| Formula | Space group | System | Functional | Remark | Result | experiment |
|---|---|---|---|---|---|---|
| beta-NbNO | - | (010)-plane biaxial strain: +0.5% | DFT-r2SCAN | - | lattice constant a 5.007 Å; lattice constant b 5.023 Å; lattice constant c 5.222 Å; density 6.307 g/cm³; mean distance to the nearest neighbour 2.006 Å; shortest distance from N to its first shell of neighbours 2.045 Å | NbNO (P21/c): a = 4.97, b = 5.033, c = 5.193 Å (298 K, X-ray diffraction, on the paper's own axes) |
| amorphous Si80Sr12Ca8 oxide | - | - | r2SCAN+rVV10 | a learned potential made the glass | Cahill-Pohl minimum thermal conductivity at 300 K 0.98 W/(m K); Cahill-Pohl minimum thermal conductivity at high temperature 1.1 W/(m K); longitudinal speed of sound 5.40 km/s; transverse speed of sound 3.19 km/s | - |
| L21 YAu2In | - | - | DFT-r2SCAN | - | density 11.82 g/cm³; mean distance to the nearest neighbour 3.010 Å; lattice constant a 6.951 Å; mean distance from the Y site to its 8 nearest neighbours 3.010 Å | a = 6.893 Å (diffraction) |
| tetragonal CaScTiPt2 (100) surface | I-4m2, #119 | 6.6 Å thick | r2SCAN+SOC | - | density of states within about 0.2 eV of the Fermi level 0.929 states/eV per atom | - |
| triclinic C9H13ClNO2P | P-1, #2 | - | r2SCAN+rVV10 | - | nearest neighbours (C–H) 1.08 Å; nearest neighbours (C–C) 1.38 Å; nearest neighbours (C–O) 1.40 Å; nearest neighbours (C–N) 1.46 Å; nearest neighbours (P–O) 1.47 Å; nearest neighbours (P–Cl) 2.06 Å | - |
| monoclinic Sr6Zn2N | P2_1/c, #14 | - | DFT-r2SCAN | - | field gradient Vzz (Zn) 1.94 ×10²¹ V/m²; field gradient's asymmetry (Zn) 0.61; quadrupole coupling size (Zn) 5.72 MHz; highest NQR line (Zn) 1.62 MHz; field gradient Vzz (N) -0.57 ×10²¹ V/m²; field gradient's asymmetry (N) 0.23 | - |
| HfNiCuIn | F-43m | - | DFT-r2SCAN | - | nearest neighbours (Hf–Cu) 2.72 Å; nearest neighbours (Hf–Ni) 2.72 Å; nearest neighbours (Ni–In) 2.72 Å | - |
| Sc8Ru2Pt | Imm2 | - | DFT-r2SCAN | - | interband ε2 (0.5 eV) 50; interband ε2 (0.75 eV) 25; interband ε2 (1 eV) 15; interband ε2 (1.25 eV) 22; interband ε2 (1.5 eV) 27; interband ε2 (2 eV) 19 | - |
| Mg2In2Se5 | P-3m1 | Pr-on-In substitution, in the growth limit that most favours this defect | r2SCAN+rVV10 with HSE06 band edges | - | formation energy with Fermi level at valence band top (charge +2) 1.68 eV; formation energy with Fermi level at valence band top (charge +1) 1.65 eV; formation energy with Fermi level at valence band top (charge 0) 1.74 eV; formation energy with Fermi level at valence band top (charge -1) 3.94 eV | - |
| Rb2AgPuCl6 | I4/m | - | r2SCAN+rVV10 | - | magnetic moment 0.50 μB/atom | - |
| tetragonal K2LiSbO4 | I-4, #82 | - | r2SCAN shifted to the HSE06 gap | - | refractive index at 589 nm (across c) 1.72; refractive index at 589 nm (along c) 1.70 | - |
| rhombohedral Hf3Zr9O4 (11-26) surface | R32, #155 | - | the study of adsorption in HSE06 (starting from r2SCAN's structures) | - | adsorption energy of H by HSE06 -1.46 eV | - |
| monoclinic K6Fe2O5 | Cm, #8 | - | r2SCAN+U | - | gap slope with pressure 75.5 meV/GPa; calculated gap slope with log volume -2.61 eV; calculated least direct gap slope with log volume -2.61 eV; log moment slope with log volume 0.06; hydrostatic bulk modulus 34.6 GPa | - |
| hexagonal LiSr2Zn2As3 | P6_3/mmc, #194 | - | a fit to the RPA's screening (on r2SCAN's bands) | - | inverse range of the screening 1.20 Å⁻¹ | - |
| monoclinic Sc2Se2O6ClF | Pm, #6 | - | SevenNet-l3i5 (machine-learned potential) | - | bulk modulus 38 GPa | - |
| RbKTeO3 | P-3 | - | DFT-r2SCAN | - | electrons per atom (filled shells, Rb 4p) 6.0; band centre from the valence band top (filled shells, Rb 4p) -9.24 eV; electrons per atom (filled shells, K 3p) 6.0; band centre from the valence band top (filled shells, K 3p) -11.48 eV; electrons per atom (filled shells, Te 5s) 1.2; band centre from the valence band top (filled shells, Te 5s) -7.85 eV | - |
| monoclinic Ga4Sn | C2/m, #12 | - | DFT-r2SCAN | - | resistivity times mean free path along worst axis 15.6 ×10⁻¹⁶ Ω m² | - |
| triclinic N2S4O2 | P-1, #2 | - | r2SCAN+rVV10 | - | density 2.16 g/cm³; energy above competing phases 298 meV/atom; cohesive energy 3.56 eV/atom | - |
| zircon-type yttrium orthovanadate | - | - | DFT-r2SCAN | - | electron mass (in the ab plane) 1.4 m_e; electron mass (along c) 1.0 m_e | - |
| tetragonal dimanganese boride (Mn2B) | I4/mcm, #140 | uniaxial strain ∥ [100]: -1.5% | WC | - | density of states within about 0.2 eV of the Fermi level 0.828 states/eV per atom | - |
| Sr3WN4 | Pmn21 | - | DFT-r2SCAN | signs depend on the cell's orientation | ions' part of the Pockels coefficient (r33) 3.15 pm/V; ions' part of the Pockels coefficient (r23) -1.08 pm/V; ions' part of the Pockels coefficient (r13) -0.96 pm/V; ions' part of the Pockels coefficient (r51) -0.49 pm/V; ions' part of the Pockels coefficient (r42) -0.16 pm/V | - |
| hexagonal Sc4InC2S | P-6m2, #187 | - | DFT-r2SCAN | - | reflectance (450 nm) 37 %; reflectance (550 nm) 39 %; reflectance (633 nm) 42 %; reflectance (650 nm) 42 % | - |
| tetragonal SrRhIrSi2 | I-4m2, #119 | 193Ir Mössbauer spectrum | DFT-r2SCAN | - | isomer shift against Ir metal (Ir) 0.02 mm/s | - |
| Cu13MoSi3S16 | P-43n | - | DFT-r2SCAN | - | band centre from the Fermi level (filled shells, S 3p) -4.23 eV | - |
| orthorhombic BaAgP3O9 (001) surface | P2_12_12_1, #19 | outermost layer O, subsurface O and BaO, from the bulk band edges | DFT-HSE06 | - | surface ionization energy 6.62 eV | - |
| orthorhombic copper germanium sulfide (Cu2GeS3) | Imm2, #44 | Ge_S, 2b lattice site, (x, y, z) = (0, 0.5, 0.26), growth limit where this defect forms most easily | r2SCAN with HSE06 band edges | further charges may be stable | formation energy with Fermi level at valence band top (charge 0) 0.75 eV; formation energy with Fermi level at valence band top (charge -1) 1.58 eV; formation energy with Fermi level at valence band top (charge -2) 2.68 eV | - |
| tetragonal DyMgSn | I4/mmm, #139 | - | DFT-r2SCAN | - | mean Bader charge (Dy) 1.41 e; mean Bader charge (Mg) 1.15 e; mean Bader charge (Sn) -2.52 e | - |
| hexagonal Zr6AgTe2 | P-62m, #189 | - | DFT-r2SCAN | - | interband ε2 (3 eV) 13; interband ε2 (5 eV) 8.2 | - |
| Bi6WO12 | R-3 | interstitial O, in the growth that favours it most | r2SCAN+rVV10 with HSE06 band edges | - | formation energy with Fermi level at valence band top (charge +2) 0.99 eV; formation energy with Fermi level at valence band top (charge +1) 1.66 eV; formation energy with Fermi level at valence band top (charge 0) 1.75 eV; formation energy with Fermi level at valence band top (charge -1) 2.79 eV; formation energy with Fermi level at valence band top (charge -2) 4.59 eV | - |
| C14H15NOS | Pc | - | r2SCAN+rVV10 shifted to the HSE06 gap | - | onset of direct absorption at 1 per μm 4.53 eV; calculated onset above band gap 0.04 eV; onset of direct absorption at 10 per μm 4.64 eV; direct absorption at 589 nm 0.00 per μm; efficiency of an ideal solar cell 0.5 μm thick by direct absorption 0.0 % | - |
| orthorhombic FePd5Cu2 | Fmm2, #42 | - | DFT-HSE06 | - | calculated band gap 0.00 eV | - |
| tetragonal Pu2Pt2In | P4/mbm, #127 | - | DFT-r2SCAN | - | nearest neighbours (Pt–Pt) 2.84 Å; nearest neighbours (Pu–Pt) 2.87 Å; nearest neighbours (Pt–In) 3.03 Å | - |